Computed values

tetragonal PuCa2NaF8 in No. 139
functional: r²SCAN
E_above_hull: 5 meV per atom
cohesive energy E_c: 5.30 eV/atom
density ρ: 4.98 g/cc
formation energy per atom including spin-orbit coupling: -3.982 eV/atom

monoclinic Cu2Pd2Nb in No. 12
functional: r²SCAN
mean imaginary dielectric constant ε₂ due to interband transitions at wavelengths of 800 to 2500 nm: 34

NaAs4O6At in P6/mmm
functional: r2SCAN+rVV10
formation energy per atom: -1.29 eV/atom

monoclinic AgAsO3 in No. 12
functional: r²SCAN
remark: without LO-TO splitting
highest Γ-point phonon frequency: 742 1/cm

orthorhombic Ti2CaO5 in No. 55, Ca_i defect
functional: r2SCAN with HSE06 band edges
remark: further charges may be stable
300 K emission peak width (FWHM) for capture of a VBM hole by the +1 charge state: 0.56 eV

CrH2 in I4/mmm, (100) surface, ending in half a plane of CrH2 over CrH2
functional: r²SCAN
out-of-plane displacement of outer chromium atoms (positive away from the slab centre): -0.25 Å
out-of-plane displacement of outer hydrogen atoms (positive away from the slab centre): -0.01 Å

monoclinic C16H8F4N2S2 in No. 14, Cl_F defect, Wyckoff position 4e at (0.17, 0.05, 0.11), chemical potentials fixed by the host's decomposition products
functional: r2SCAN+rVV10 with HSE06 band edges
defect formation energy at the valence band maximum (q = 0): 0.26 eV

hexagonal In3Pt2Nd3 in No. 189
functional: PBEsol+SOC
remark: doubtful
DOS near E_F (about ±0.2 eV): 2.159 states/eV per atom

monoclinic Al6ZnCa2 in No. 12
functional: r²SCAN
DOS at E_F: 0.33 per eV per atom

trigonal PtSn2SSe5 in No. 156, at 4 GPa
functional: rev-vdW-DF2
lowest zone-center optical phonon frequency (negative if imaginary): 33.16 1/cm

Ca2YAgS4 in P2/m
functional: r²SCAN
average phonon frequency of the Ag atoms: 38 1/cm
average phonon frequency of the Ca atoms: 185 1/cm
average phonon frequency of the Y atoms: 139 1/cm
average phonon frequency of the S atoms: 214 1/cm

tetragonal HgO
functional: PBEsol
cell volume per atom: 14.1 Å^3/atom
expt.: HgO (Imm2): volume = 16.13 Å³/atom (diffraction)

orthorhombic NpY2O6 in No. 71
functional: HSE06
calculated bandgap energy: 2.29 eV

Ga4GeAs3 in P-43m
functional: r²SCAN
majority-minus-minority spin polarisation of the current: 0.00 %
lowest Drude plasma frequency in any crystal direction: 3.90 eV
max. eigenvalue of the ω_p tensor: 3.90 eV
bulk resistivity times mean free path, ρ_0λ: 21.0 10⁻¹⁶ Ω m²
product of bulk resistivity and mean free path along the most favourable axis: 21.0 10⁻¹⁶ Ω m²
product of bulk resistivity and mean free path along the least favourable axis: 21.0 10⁻¹⁶ Ω m²

amorphous Si60Ba40 oxide
functional: r2SCAN+rVV10
remark: a learned potential made the glass
mean Z*_Ba: 2.63 e
mean Z*_O: -1.82 e
mean Z*_Si: 3.10 e

triclinic Fe2B2O5 in No. 2, r2SCAN+U relaxed structure
functional: r2SCAN+U with independent particles and HSE06's gap, where absorption reaches 1 per μm
remark: by direct transitions alone, 0.50 eV above the indirect gap
calculated opt. band gap: 4.00 eV
expt.: band gap = 3.6 eV (absorption edge from diffuse reflectance)

monoclinic C4H4O2 in No. 4, (001)-plane biaxial strain: +3%
functional: G0W0+BSE
binding energy of the lowest Q = 0 exciton: 2.949 eV
excitation energy of the lowest-lying bright excitonic state: 5.353 eV
index of refraction at 589 nm (excitons included): 1.581

tetragonal Ca4SiAs in No. 123
functional: r²SCAN
energy width ΔE of the hyperbolic window: 0.00 eV
mean imaginary dielectric constant ε₂ due to interband transitions at wavelengths of 800 to 2500 nm: 0.33

BaIrIn2 in Cmcm
functional: optB86b-vdW
formation energy per atom: -0.41 eV/atom

OsOF5 in Pna21
functional: r2SCAN+rVV10
average spin moment per Os atom including induced moments: 1 μB

monoclinic Pb2SrCs2Se4 in No. 12, neutral Cs_i defect, simulation box of 27 atoms
functional: r²SCAN
calculated widest band gap in the vicinity of the Fermi level: 1.352 eV
calculated HOMO-LUMO gap: 0.000 eV

monoclinic ZnNi2O5 in No. 12
functional: r²SCAN
volume magnetization μ_0M: 0.27 T
spin polarization at the Fermi level: 100 %

I4/mcm strontium disulfide (100)/P4_2/mnm titanium dioxide (100) interface
functional: r2SCAN+rVV10 with HSE06 band edges
valence band discontinuity ΔE_v (positive if higher in the film): 2.19 eV
conduction band discontinuity ΔE_c (positive if higher in the film): 1.20 eV

hexagonal AgDySi in No. 189
functional: r²SCAN
elastic shear modulus: 60.0 GPa
Young's modulus: 149 GPa
Poisson ratio (ν): 0.24
density ρ: 8.34 g/cc
bulk modulus: 96.5 GPa
A_U: 0.14